| Compound | Symmetry | System | experiment | Functional | Remark | Result |
|---|---|---|---|---|---|---|
| zinc-blende GaAs | F-43m | at 6 GPa | GaAs (zincblende, F-43m) at ambient pressure: band gap = 1.42 eV (297 K, earlier measurement quoted from literature) | HSE | - | calculated energy gap 2.0 eV |
| trigonal AuAg2In | P3m1 | - | - | GGA-PBE | doubtful | average band velocity magnitude at E_F 11.92 10⁵ m/s |
| LaPtSi | P-6m2 | - | - | r2SCAN+rVV10 | - | enthalpy of formation -1.2 eV per atom |
| rhombohedral WMoGe | R3m | - | - | GGA-PBEsol | - | bulk resistivity at room temperature 60 μΩ·cm |